Computed values

With DFT (r2SCAN), we obtain for rhombohedral YPd2Al in R-3m a theoretical band gap of 0.00 eV. Calculations on orthorhombic Y3Ir4Sn4 in Immm with DFT (r2SCAN) yield a theoretical band gap of 0.00 eV. Calculations on tetragonal Hf3Pt4Bi4 in I-42m with hybrid DFT (HSE06) yield a theoretical band gap of 0.51 eV. With GLLB-SC, we obtain for InAl3P2As2 in P-4m2 (+2% uniaxial strain along [110], other dimensions held) a theoretical band gap of 2.35 eV. With revPBE0, we obtain for trigonal Al6Se5S in P3m1 a theoretical band gap of 2.76 eV. Calculations on tetragonal Zr2Ti2BiSb in I4mm with hybrid DFT (HSE06) yield a theoretical band gap of 0.00 eV. Calculations on monoclinic RbPb2Cl5 in P2_1/c with hybrid DFT (HSE06) yield a theoretical band gap of 4.63 eV. Experiment gives it a band gap of 4.83 eV (monoclinic). With DFT (r2SCAN), we obtain for hexagonal Hf5Ge4 in P6_3/mcm a theoretical band gap of 0.00 eV. With hybrid DFT (HSE06), we obtain for GdSn3V7WO28 in P1 a theoretical band gap of 4.13 eV. Calculations on tetragonal LuCu2Si2(100) surface in I4/mmm (thickness t = 3.9 Å) with DFT (r2SCAN) yield a theoretical band gap of 0.00 eV. In the lab, bulk LuCu2Si2 (I4/mmm) shows a band gap of 0 eV (a metal, no gap). Calculations on monoclinic Bi3SbSe2Te4 in Pm with GW (G₀W₀@r2SCAN) yield a theoretical band gap of 0.56 eV. Calculations on NaCuUTe3 in Cmcm with hybrid DFT (HSE06) yield a theoretical band gap of 1.50 eV. Calculations on trigonal KCaUBr6 in P-31c with hybrid DFT (HSE06) yield a theoretical band gap of 3.26 eV. Calculations on triclinic GaSe2 in P1 with hybrid DFT (HSE06) yield a theoretical band gap of 2.03 eV. With GW (G₀W₀@r2SCAN), we obtain for clinocervantite (SbO2) a theoretical band gap of 4.14 eV. In the lab, SbO2 (Pna21) shows a band gap of 3.26 eV (powder, UV-vis absorption at room temperature). With HSEsol, we obtain for tetragonal Cs2KMoBr4F2 in I4/mmm a theoretical band gap of 2.82 eV.